Calculated properties

crystal  symmetry  case  method  remark  result  experimental value
lutetium tungstate  #60  -  r2SCAN meta-GGA  without LO-TO splitting  highest zone-center phonon 1022 cm⁻¹  -
hexagonal cadmium telluride  -  at a pressure of 6 GPa  rev-vdW-DF2  -  volume 32.1 Å³ per atom  CdTe (F-43m) at ambient pressure: volume 34.01 Å³/atom (diffraction)
SrTiO3  P4mm  -  DFT-LDA  -  static dielectric constant 748.6  SrTiO3 (cubic, Pm-3m): static permittivity 310
Bi2TeI  R-3m  Br substituting for Te, 25% Br  optB88-vdW  doubtful  net spin moment of the cell 0.199 μB; largest spin moment on one atom 0.119 μB  -
Ga<sub>2</sub>YLa<sub>2</sub>  #127  -  PBEsol with the coupling to phonons  -  Sommerfeld coefficient γ 22.49 mJ/(mol K²)  -
lithium metaplumbate  #15  -  HSE06 hybrid DFT  -  electronic permittivity 4.36; lowest optical vibration at Γ 70 cm⁻¹; highest vibration at Γ, with the longitudinal shift 710 cm⁻¹  -
palladium sulfide  #131  -  DFT (PBEsol)  without LO-TO splitting  highest zone-center phonon 415 cm⁻¹  PdS (tetragonal PdS, P42/m): highest zone-centre phonon 400.1 cm⁻¹ (ceramic, 10 K, Raman scattering)
double perovskite InBa<sub>2</sub>SbO<sub>6</sub>  -  -  DFT (PBEsol)  -  calculated smallest direct gap 0.885 eV  -
Cs<sub>2</sub>SrO<sub>4</sub>  #122  -  r2SCAN meta-GGA  -  volume 20.5 Å³ per atom  -
Fr3Ni2Cl7  Cmmm  -  r2SCAN+U  -  magnetic moment 0.00 μB per atom  -
PaRuSb  Pnma  -  r2SCAN meta-GGA  -  density 10.65 g/cm³; cohesive energy 5.81 eV/atom  -
Fe<sub>2</sub>LiCl<sub>5</sub>  #141  -  r2SCAN+U  -  density 2.49 g/cm³  -
CaInAlS4  I-4  -  r2SCAN, for one domain at 0 K  -  size of the longitudinal piezoelectric coefficient d along c 0.0 pC/N  -
Ra<sub>2</sub>Tl<sub>2</sub>O<sub>5</sub>  #46  -  r2SCAN meta-GGA  the crystal is unstable  energy to give off O2 2.79 eV per molecule  -
tungsten disulfide  #194  +1.5% biaxial strain parallel to (0001)  SevenNet-l3i5+D3(BJ) (machine-learned potential)  -  energy relative to the unstrained cell 6.905 meV/atom; mean in-plane stress, positive in tension 4.095 GPa  -
Al<sub>5</sub>W<sub>4</sub>Ta<sub>6</sub>  #65  -  DFT (PBE)  -  magnetic moment 0.00 μB per atom  -